Simulation summary

ThRhGa [P-62m] | r2SCAN | magnetic moment per atom: 0.00 Bohr magnetons per atom
BaMnAsP [Imm2] | r2SCAN | magnetic moment per atom: 0.00 Bohr magnetons per atom
Rb2HfF6 [Fm-3m] | r2SCAN | magnetic moment per atom: 0.00 Bohr magnetons per atom
TlBC4N4 [I41/a] | r2SCAN | magnetic moment per atom: 0.00 Bohr magnetons per atom
NaSiPS [I212121] | r2SCAN | magnetic moment per atom: 0.00 Bohr magnetons per atom
β-MnB4O7 | r2SCAN | magnetic moment per atom: 0.00 Bohr magnetons per atom
Gd3Ni2 [Pnma] | PBE | magnetic moment per atom: 0.00 Bohr magnetons per atom [experimental value: Gd3Ni2 (C2/m): net moment = 4.2 μB/atom (at 5 K, by magnetisation, on a polycrystal)]
CsMoCl4 [Cmcm] | r2SCAN+U | magnetic moment per atom: 0.00 Bohr magnetons per atom
(PH4)(HF2) [P-421m] | r2SCAN | magnetic moment per atom: 0.00 Bohr magnetons per atom
MgTi2Ir2Sn2 [I-42d] | r2SCAN | magnetic moment per atom: 0.00 Bohr magnetons per atom
NaCrTcO4 [Cm] | r2SCAN+U | magnetic moment per atom: 0.00 Bohr magnetons per atom
RbFeSe2 [I-4m2] | HSE06 | magnetic moment per atom: 0.00 Bohr magnetons per atom
Cu2InAlS4 [I-4] | HSE06 | magnetic moment per atom: 0.00 Bohr magnetons per atom
TlAs4O6(N3) [P6/mmm] | r2SCAN+rVV10 | magnetic moment per atom: 0.00 Bohr magnetons per atom
Ni2FeSe2 [C2] | r2SCAN | magnetic moment per atom: 0.00 Bohr magnetons per atom
ilmenite-type MgMnO3 | HSE06 | magnetic moment per atom: 0.00 Bohr magnetons per atom
Th2Sc [I4/mmm] | PBEsol | magnetic moment per atom: 0.00 Bohr magnetons per atom
CsMnSbO4 [P4/nmm] | r2SCAN+U | magnetic moment per atom: 0.00 Bohr magnetons per atom
Ni3BeSi4 [R-3m] | r2SCAN | magnetic moment per atom: 0.00 Bohr magnetons per atom
KCu2VSe4 [Ama2] | r2SCAN | magnetic moment per atom: 0.00 Bohr magnetons per atom
BaCuBi [P63/mmc] | HSE06 | magnetic moment per atom: 0.00 Bohr magnetons per atom
Li8SnO6 [R-3] | r2SCAN | magnetic moment per atom: 0.00 Bohr magnetons per atom
Na2Au8Zn9 [R-3m] | r2SCAN | magnetic moment per atom: 0.00 Bohr magnetons per atom
Na5LiO3 [P2/c] | PBE | magnetic moment per atom: 0.00 Bohr magnetons per atom
Cr2PAs [P-6m2], P = 4.5 GPa | PBE | magnetic moment per atom: 1.00 Bohr magnetons per atom
Li2MnO2 [P-3m1] | PBEsol | magnetic moment per atom: 1.00 Bohr magnetons per atom
TmCuPb [F-43m] | r2SCAN (remark: 4f moments left out) | magnetic moment per atom: 0.00 Bohr magnetons per atom
YCo4Ni [P63/mmc] | r2SCAN | magnetic moment per atom: 1.12 Bohr magnetons per atom
La4In4TeI [P-6m2] | r2SCAN+rVV10 | magnetic moment per atom: 0.00 Bohr magnetons per atom
CuBO2 [I-42d] | HSE06 | magnetic moment per atom: 0.00 Bohr magnetons per atom
Ba2Zn3Se [R-3m] | r2SCAN+rVV10 | magnetic moment per atom: 0.00 Bohr magnetons per atom
Y5In2As [Ama2] | r2SCAN | magnetic moment per atom: 0.00 Bohr magnetons per atom